DFT results

Within DFT (r2SCAN), monoclinic La3Mn2S6Br [P2_1] is found to have an atomic volume of 24 Å³/atom.

monoclinic boron carbide [Cm] was studied in DFT (r2SCAN), where its formation energy equals -0.1 eV atom⁻¹. When B4C (R-3m) is measured, the formation enthalpy is -71.1 kJ/mol, or -0.147 eV/atom (298.15 K).

tetragonal Ca2RhPd3Ge4 [P-4m2] was studied in DFT (r2SCAN), where its elastic stiffness C11 equals 142 GPa, its elastic stiffness C12 equals 75.0 GPa, its elastic stiffness C13 equals 94.7 GPa, its elastic stiffness C33 equals 165 GPa, its elastic stiffness C44 equals 42.8 GPa and its elastic stiffness C66 equals 40.8 GPa.

Within r2SCAN+rVV10, CsHgScSe3 [Cmcm] is found to have an average Bader volume per Cs atom of 36.8 Å3, an average Bader volume per Hg atom of 23.2 Å3, an average Bader volume per Sc atom of 11.2 Å3 and an average Bader volume per Se atom of 34.4 Å3.

rhombohedral Al7P2As3Sb2 [R3m] was studied in GFN1-xTB (tight binding), where its minimum optical phonon frequency ω_min at the Γ point (imaginary modes negative) equals -36.14 1/cm.

Within DFT (r2SCAN), KInO2 [P63/mmc] (+2% biaxial strain in the (11-20) plane) is found to have a minimum optical phonon frequency ω_min at the Γ point (imaginary modes negative) of 48.79 1/cm, a mean electronic dielectric constant ε_∞ of 3.606 and a static refractive index n(0) averaged over directions of 1.899.

orthorhombic Ba2Sn [Pnma] was studied in DFT (r2SCAN), where its average phonon frequency equals 71 1/cm, its Debye temperature from the mean phonon frequency equals 136 K, its largest phonon band gap equals 0 1/cm, its zero-point vibrational energy (ZPVE) equals 13.2 meV per atom and its c_v at 298 K equals 0.188 J/g·K.

Hf2Ni9Sb [P4/mmm] was studied in DFT (r2SCAN), where its modulus of rigidity equals 92.4 GPa, its Young's modulus equals 239 GPa, its Poisson's ratio equals 0.29, its density ρ equals 11.1 g/cm3, its modulus of hydrostatic compression equals 194 GPa and its elastic anisotropy index Aᵁ equals 0.21.

trigonal Cs3PbMn2Br9 [P-3m1] was studied in hybrid DFT (HSE06), where its size of the largest magnetic moment inside any manganese atomic sphere equals 4.53 Bohr magnetons.

SrNpTiO6 [P-31c] was studied in DFT (r2SCAN), where its convex hull distance ΔE_hull equals 37 meV per atom, its E_coh per atom equals 6.35 eV atom⁻¹, its density ρ equals 5.86 g/cm3 and its ΔH_f (incl. SOC) equals -3.289 eV atom⁻¹.

Within G₀W₀@HSE06, As4TeO13 [Imma] (start: HSE06) is found to have a lowest direct HSE06+G0W0 bandgap of 4.46 eV and a difference between the lowest direct and fundamental band gaps (E_dir − E_g) from G₀W₀ on top of HSE06 of 0.31 eV.

Within DFT (r2SCAN), monoclinic AgPtF6 [C2/m] is found to have an energy separation to the next valence band of the same spin of 0.08 eV.

Within r2SCAN+rVV10, Sr2Ag4Sb3As [P-4m2] (remark: metallic, and in good metals electrons carry most of the heat) is found to have a B/G of 3.50, a P-wave velocity V_P of 3.56 km s⁻¹, a sound velocity v_T (shear mode) of 1.62 km s⁻¹, a v_m of 1.82 km s⁻¹, a Debye temperature of 186 K and a theoretical minimum κ_L of 0.44 W/m·K.

rhombohedral As(0001) grown on c-BN(110) was studied in r2SCAN+rVV10 (remark: this method failed a lab check: work of separation), where its work of separation (WoS) equals 0.30 J m-2.

Within DFT (PBEsol), α-tellurium dioxide (biaxial ε_∥ = -1%, (110) plane) is found to have a minimum optical phonon frequency ω_min at the Γ point (imaginary modes negative) of 64.50 1/cm, a mean electronic dielectric constant ε_∞ of 6.169 and a static refractive index n(0) averaged over directions of 2.484. Experimentally, unstrained TeO2 (P41212) has a refractive index of 2.37 (single crystal). Experimentally, unstrained TeO2 (alpha, tetragonal paratellurite, P41212) has an electronic permittivity of 5.38 (single crystal, along c, 300 K, FT-IR reflectance).

Within r2SCAN+rVV10 with HSE06 band edges, rhombohedral SbI3(0001) grown on trigonal CaCd2Sb2(0001) is found to have a ΔE_v (film relative to the substrate) of -2.43 eV and a ΔE_c (film relative to the substrate) of -0.816 eV.